Computed values

At the HSE06 + SOC level, Zn0.0625Cd0.9375S0.0625Se0.9375/In0.1875Ga0.8125Sb on AlSb(110) shows a VBM of Zn0.0625Cd0.9375S0.0625Se0.9375 relative to In0.1875Ga0.8125Sb of -1.477 eV, a calculated bandgap of Zn0.0625Cd0.9375S0.0625Se0.9375 of 1.345 eV and a calculated bandgap of In0.1875Ga0.8125Sb of 0.398 eV.
According to optPBE-vdW, a neutral Al-on-Ru antisite (8-fold site) in Ru3CuAl4 (Pmmm) (32-atom cell, from the pure elements) (remark: doubtful: it includes the strain energy of another functional's geometry) has a ΔE_f of 1.38 eV.
At the r2SCAN level, AgVAsO6 (C2/c, no. 15) (at T = 600 K) shows a κ_L of 3.1 W/(m·K), an isotopically pure lattice thermal conductivity of 3.1 W/(m·K), a lattice thermal conductivity at a grain size of 100 nm of 2.6 W/(m·K), a thermal diffusivity α (lattice only) of 0.93 mm²/s, a volumetric specific heat at constant volume of 3.38 MJ/(m³ K) and an anharmonic linewidth/frequency (heat-capacity-weighted, %) of 5.9.
According to r2SCAN + SOC, electrons in Ag2BeGeO4 (I-4) (remark: The undoped crystal's own electrons and holes change the coefficient by 10 μV/K or more up to 10¹⁸ per cm³ at 900 K, and the second set's often at heavier doping and lower temperature too. Those values hang on the gap, and on giving electrons and holes the same relaxation time. r2SCAN usually makes a gap too narrow. HSE06 gives these bands a gap of 2.16 eV) has a Seebeck coefficient at 900 K and a carrier concentration of 1e+18 cm⁻³ of -461 μV/K, a Seebeck coefficient at 900 K and a carrier concentration of 1e+19 cm⁻³ of -302 μV/K and a Seebeck coefficient at 900 K and a carrier concentration of 1e+20 cm⁻³ of -129 μV/K.
At the r2SCAN+rVV10 level, 1T-TiS2 (P-3m1, no. 164) shows a compression modulus of 42 GPa. Experiment gives it a bulk modulus of 45.9 GPa (by x-ray diffraction under pressure).
According to r2SCAN+rVV10, ZrSe2 (R-3m, no. 166) (at T = 600 K) has a third-order anharmonic force in classically sampled thermal configurations as a percent of the harmonic force of 26, a 100 × τ_4ph⁻¹/τ_total⁻¹ for heat-carrying modes of 14 and a coherences' conductivity κ_C as a percentage of total lattice thermal conductivity of 3.
At the r2SCAN level, Ra4Ba2Hf5TiO18 (C2/m, no. 12) shows a V/N of 14.6 Å³/atom.
At the B1WC level, ordered AlAs0.75Sb0.25 (P3m1, no. 156) shows a calculated lowest direct bandgap of 1.406 eV.
At the r2SCAN+rVV10 level, Pd(111) on a fluorite-type ThO2(110) substrate (remark: this method failed a lab check: a work of adhesion's change between two substrates) shows an interfacial cleavage energy of 1.35 J m-2, a work of adhesion (lesser of the work of separation and twice the metal surface energy) of 1.35 J m-2 and a θ_c of 106 deg.
According to r2SCAN, Na2TaBiO6 (R3) (+1.6% biaxial strain in the (0001) plane) has a lattice strain perpendicular to the (0001) planes of -1.321 %.
At the r2SCAN level, La2Sn (I4/mmm, no. 139) shows a calculated band-gap energy of 0.00 eV.
According to r2SCAN+rVV10 with dielectric-dependent hybrid r2SCAN band edges, I-42d MgGeP2(110) on I-42d ZnSiAs2(110), fit 2 (remark: this method missed its lab check) has a VBM of MgGeP2 relative to ZnSiAs2 of -0.66 eV and a CBM of MgGeP2 relative to ZnSiAs2 of -0.17 eV.
At the r2SCAN level, Ba6ZnRu2O12 (C2/m, no. 12) shows an energy above hull (E_hull) of 0.0 meV/atom, an atomization energy per atom of 5.24 eV/atom and a mass per unit volume of 6.49 g/cm3.
At the r2SCAN + SOC level, mobile electrons in Cs2AgTaS4 (Fddd, no. 70) shows a peak τ-scaled power factor σS²/τ at 300 K of 7.7 ×10¹⁰ W/(m K² s), a peak τ-scaled power factor σS²/τ at 600 K of 10 ×10¹⁰ W/(m K² s) and a peak τ-scaled power factor σS²/τ at 900 K of 11 ×10¹⁰ W/(m K² s).
According to HSE06+BSE, SrB2PtO6 (R-3) has an optical gap (lowest bright exciton) of 3.674 eV.
At the r2SCAN level, CuNb2O6 (I222) shows an enthalpy of formation of -2.39 eV/atom.
At the r2SCAN level, a (102)-oriented Mg2Au surface (Pnma, no. 62) shows a work function Φ of 3.54 eV.
According to r2SCAN shifted to the HSE06 gap, LiN2HO6 (C2/c) has a n(589 nm) at 11° from c of 1.40, a real part of the refractive index for E ∥ b at 589 nm of 1.68 and a refractive index at 589 nm in a direction 11° from the a axis of 1.77.
According to RPBE, a (010)-oriented Hg2CdTe3 surface (Cc, no. 9) (remark: relaxed again to a volume 11% larger than its try's) has an energy of hydrogen adsorption with the revised Perdew–Burke–Ernzerhof (RPBE) functional of 1.05 eV.
At the r2SCAN+rVV10 level, KEu2Cd2Sb3 (Pnma, no. 62) shows a saturation magnetization of 0.68 T and a spin polarization at E_F of 81 %.
At the r2SCAN+U level, FePt2TaO8 (Immm, no. 71) shows a largest local moment of 3.98 μB, a saturation magnetization of 0.00 T and an energy of the lowest non-ferromagnetic order relative to the ferromagnetic state of -15 meV per magnetic atom.
At the HSE06 level, Hf on Al's site next to La on Al's site in α-Al2O3 (R-3c) (remark: some electrons of Hf_Al–La_Al(-2) may be the host's own; the host may rearrange around Hf_Al–La_Al(-2)) shows a trap level E_t − E_v (1−/2−) of 7.83 eV and a trap depth E_c − E_t (1−/2−) of 0.28 eV.
According to r2SCAN, Pr2Zn3Ge6 (Cmcm, no. 63) (remark: 4f levels left out) has a calculated band-gap energy of 0.00 eV.
At the r2SCAN with HSE06 band edges level, W on V's site in Ba3(VO)2(PO4)4 (P-1) (in equilibrium with the phases into which the crystal would decompose) (remark: further charges may be stable) shows a formation energy in the +1 charge state with the Fermi level at the valence band maximum of -1.92 eV.